{"formula": "tetragonal KNa2SbO4", "sg": "I-42m, tetragonal", "case": "in the unit cell of RbNa2SbO4", "xc": "HSE06 hybrid DFT", "calculated smallest direct gap [eV]": 4.427}
{"formula": "Te2Se", "case": "two-dimensional structure, bilayer, parallel stacking, Te over Te", "xc": "DFT-LDA", "remark": "doubtful: a label or description may not fit the structure that was computed", "calculated smallest direct gap [eV]": 0.684}
{"formula": "tetragonal CdZn4Se5", "sg": "I-4m2, tetragonal", "expt.": "Cd0.2Zn0.8Se (alloy, zincblende, F-43m): band gap = 2.37 eV (film, 300 K, spectroscopic ellipsometry)", "xc": "TPSSh", "calculated smallest direct gap [eV]": 1.865}
{"formula": "α-cadmium sulphate", "case": "under 2 GPa pressure", "xc": "M06-SX", "calculated smallest direct gap [eV]": 6.344}
{"formula": "monoclinic PdGeO3", "sg": "C2/m, monoclinic", "xc": "ωB97X", "calculated smallest direct gap [eV]": 8.184, "median energy of the optical transitions [eV]": 15.30}
{"formula": "rhombohedral KLiNb2S6", "sg": "R3, rhombohedral", "xc": "HSE06 hybrid DFT", "calculated smallest direct gap [eV]": 2.023}
{"formula": "tetragonal niobium nitride", "sg": "I41md, tetragonal", "case": "under biaxial strain of +2.4% in the (001) plane, other dimensions fixed", "xc": "mBJ", "calculated smallest direct gap [eV]": 0.720}
{"formula": "tetragonal indium vanadate", "sg": "I41/a, tetragonal", "xc": "r2SCAN meta-GGA", "calculated smallest direct gap [eV]": 2.148}